First-principles data

According to DFT-PBEsol, Zr2GaC (space group R3m) (remark: doubtful: the cell's symmetry or starting geometry may have kept it from a lower structure) has a phonon contribution to the basal-plane electrical resistivity at room temperature of 20.54 uOhm cm, a phonon-limited resistivity along the c axis at room temperature of 120.0 uOhm cm, an electron-phonon coupling constant λ of 0.414 and an electron mean free path λ (300 K) of 7.176 nm. According to DFT-PBEsol, barium metal (space group Im-3m) ((001) in-plane biaxial strain of +1.5%) has a phonon contribution to the basal-plane electrical resistivity at room temperature of 31.03 uOhm cm, a phonon-limited resistivity along the c axis at room temperature of 31.43 uOhm cm, an electron-phonon coupling constant λ of 0.269 and an electron mean free path λ (300 K) of 9.289 nm. In experiments on unstrained Ba (Im-3m), the resistivity is 34 μΩ cm (298 K) and the resistivity is 33.2 μΩ cm (polycrystal, 293 K, handbook value). At the DFT-PBEsol level, ScNbC2 (space group R-3m) (on the lattice of TiNbC2) shows a phonon contribution to the basal-plane electrical resistivity at room temperature of 13.36 uOhm cm, a phonon-limited resistivity along the c axis at room temperature of 11.80 uOhm cm, an electron-phonon coupling constant λ of 0.178 and an electron mean free path λ (300 K) of 22.20 nm. According to DFT-r2SCAN, Cu2NiMo (space group P4mm) has a phonon contribution to the basal-plane electrical resistivity at room temperature of 17.06 uOhm cm, a phonon-limited resistivity along the c axis at room temperature of 31.45 uOhm cm, an electron-phonon coupling constant λ of 0.453 and an electron mean free path λ (300 K) of 5.330 nm. At the DFT-PBEsol level, SnAuTi4C2 (space group P-6m2) (same cell size and shape as V4AuSnC2) shows a phonon contribution to the basal-plane electrical resistivity at room temperature of 27.68 uOhm cm, a phonon-limited resistivity along the c axis at room temperature of 50.17 uOhm cm and an electron mean free path λ (300 K) of 5.597 nm. At the DFT-PBEsol level, PdSrTe (space group P-6m2) (remark: doubtful) shows a phonon contribution to the basal-plane electrical resistivity at room temperature of 64.60 uOhm cm, a phonon-limited resistivity along the c axis at room temperature of 89.13 uOhm cm, an electron-phonon coupling constant λ of 0.148 and an electron mean free path λ (300 K) of 12.78 nm. At the DFT-r2SCAN level, Hf4CN3 (space group I4/mmm) shows a phonon contribution to the basal-plane electrical resistivity at room temperature of 11.47 uOhm cm, a phonon-limited resistivity along the c axis at room temperature of 23.43 uOhm cm, an electron-phonon coupling constant λ of 0.544 and an electron mean free path λ (300 K) of 7.691 nm. According to DFT-PBEsol, CuAuLaCa (space group P3m1) (same cell size and shape as CaLaIrCu) has a phonon contribution to the basal-plane electrical resistivity at room temperature of 51.21 uOhm cm, a phonon-limited resistivity along the c axis at room temperature of 66.30 uOhm cm, an electron-phonon coupling constant λ of 0.467 and an electron mean free path λ (300 K) of 3.099 nm. At the DFT-r2SCAN level, Cu2LiBa (space group R3m) shows a phonon contribution to the basal-plane electrical resistivity at room temperature of 50.98 uOhm cm, a phonon-limited resistivity along the c axis at room temperature of 140.4 uOhm cm, an electron-phonon coupling constant λ of 0.664 and an electron mean free path λ (300 K) of 2.953 nm. According to DFT-r2SCAN, Ti3C2Ge MAX phase has a phonon contribution to the basal-plane electrical resistivity at room temperature of 15.28 uOhm cm, a phonon-limited resistivity along the c axis at room temperature of 21.47 uOhm cm, an electron-phonon coupling constant λ of 0.277 and an electron mean free path λ (300 K) of 9.872 nm. In the lab, Ti3C2Ge (P63/mmc) shows a resistivity of 28.6 μΩ cm (ceramic) and a resistivity of 28 μΩ cm (MAX phase, 300 K, residual resistivity ratio 5.6). At the DFT-PBEsol level, Pt2Mg (space group P-62m) shows a phonon contribution to the basal-plane electrical resistivity at room temperature of 6.899 uOhm cm, a phonon-limited resistivity along the c axis at room temperature of 11.04 uOhm cm, an electron-phonon coupling constant λ of 0.197 and an electron mean free path λ (300 K) of 14.78 nm. At the DFT-r2SCAN level, SbAuNiSn (space group P3m1) shows a phonon contribution to the basal-plane electrical resistivity at room temperature of 10.86 uOhm cm, a phonon-limited resistivity along the c axis at room temperature of 20.83 uOhm cm, an electron-phonon coupling constant λ of 0.368 and an electron mean free path λ (300 K) of 9.948 nm.